Calculated properties

BiTaNF$_{5}$ [P2$_{1}$/m]
functional: HSE06
calculated band gap E$_{g}$: 4.05 eV

ThHgSbP [P3m1]
functional: DD-r2SCANH with spin-orbit coupling
energy by which the lowest direct gap exceeds the band gap with the DD-r2SCANH functional: 0.74 eV

Zn$_{2}$AuGe [F$\bar{4}$3m]
functional: PET-OMat-S (machine-learned potential)
remark: doubtful: the cell is unstable against strain in DFT
elastic stiffness constant C$_{11}$: 60.29 GPa
elastic stiffness constant C$_{12}$: 87.63 GPa
elastic stiffness constant C$_{44}$: -12.77 GPa

Cs$_{2}$PdCl$_{6}$ [I4/mmm]
functional: r2SCAN+rVV10
formation energy per atom: -1.42 eV per atom

CaNb$_{2}$O$_{6}$ [C2/m]
functional: PBE
remark: without LO-TO splitting
highest optical phonon frequency at Γ: 836 cm^-1
observed: CaNb2O6 (Pbcn): highest zone-centre phonon 904 cm⁻¹ (powder, FT-Raman at room temperature)

IrAsS [Pca2$_{1}$]
functional: r2SCAN
calculated lowest direct bandgap: 2.41 eV

wurtzite CdTe, P = 3 GPa
functional: PBEsol
lowest zone-center optical phonon frequency (negative if imaginary): 21.25 cm^-1

FeGa$_{2}$O$_{4}$ [Imma]
functional: PBE+U
cell volume per atom: 10.9 Å3/atom

KPtAs [P2$_{1}$3]
functional: phonons alone in r2SCAN, at 300 K
electronic mean free path ℓ at T = 300 K calculated with r²SCAN: 9.6 nm

MoP$_{2}$O$_{7}$ [C2], double counting: following, kelvin: 600
functional: PBEsol+DMFT at 600 K
magnetic-ion PDOS normalized to the total DOS at the poorer DMFT gap edge (0 when the gap is absent or determined by a wide band): 78 %

K3FeTe2O9 [P-1]
functional: r2SCAN
formation energy per atom: -1.52 eV per atom

Cu$_{6}$CrO$_{8}$ [Fm$\bar{3}$m]
functional: r2SCAN+U
mass per unit volume: 5.11 g/cm3
energy above the convex hull of competing phases: 90 meV/atom

B3 BeS, P = 3 GPa
functional: r2SCAN+D3(BJ)
calculated minimum vertical band gap: 6.202 eV

MgPbO$_{2}$ [P4/nmm]
functional: HSE06
calculated maximum bandgap in the neighbourhood of the Fermi energy: 2.820 eV
calculated highest occupied to lowest unoccupied eigenvalue gap: 2.820 eV

InAs [Pm-3m]
functional: PBE
mass per unit volume: 6.88 g/cm3
energy above the convex hull of competing phases: 428 meV/atom
E$_{coh}$ per atom: 2.46 eV per atom
density of states at the Fermi energy: 0.58 per eV per atom
observed: InAs (F-43m): cohesive energy 3.1 eV per atom (298 K); InAs (cubic, F-43m): density 5.667 g/cm³ (300 K)

BiBeI4 [P422]
functional: r2SCAN+rVV10
mass per unit volume: 5.28 g/cm3
energy above the convex hull of competing phases: 65 meV/atom
E$_{coh}$ per atom: 2.53 eV per atom

YCI [C2/m]
functional: r2SCAN+rVV10
interlayer sliding barrier: 0.98 meV/Å²

BiSbTe3 [P2/m], sheet, 1 layer
functional: MACE-MPA-0 (machine-learned potential)
remark: doubtful: it includes the strain energy of another functional's geometry
cleaving energy: 0.04 J/m2

Ni$_{3}$Be$_{8}$B [R3m]
functional: r2SCAN
bulk modulus K: 176 GPa

TcSi [Pm-3m]
functional: PBE
cell volume per atom: 13.1 Å3/atom

CaF$_{2}$ [P4$_{2}$/mnm], P = 2.5 GPa
functional: PBE+D3(BJ)
calculated minimum vertical band gap: 7.086 eV
observed: CaF2 (Fm-3m) at ambient pressure: smallest direct gap 12.1 eV (far-UV reflectance)

Mg$_{2}$GeTeBr$_{4}$ [P$\bar{3}$m1]
functional: r2SCAN+rVV10
mass per unit volume: 4.32 g/cm3
energy above the convex hull of competing phases: 9 meV/atom
E$_{coh}$ per atom: 3.31 eV per atom

NiAs-type SnCu, biaxially strained by +2.4% in the (0001) plane, cell otherwise fixed
functional: PBE+D3(BJ)+SOC
DOS near E$_{F}$ (about ±0.2 eV): 0.328 states/eV per atom
average Fermi velocity: 11.01 10⁵ m/s
strain energy per atom: 13.40 meV/atom
average of the two in-plane principal stresses (tension taken as positive): 4.616 GPa

KCdSb [P6$_{3}$/mmc]
functional: r2SCAN+rVV10
calculated Kane energy E$_{P}$ of the lowest direct interband transition: 11.13 eV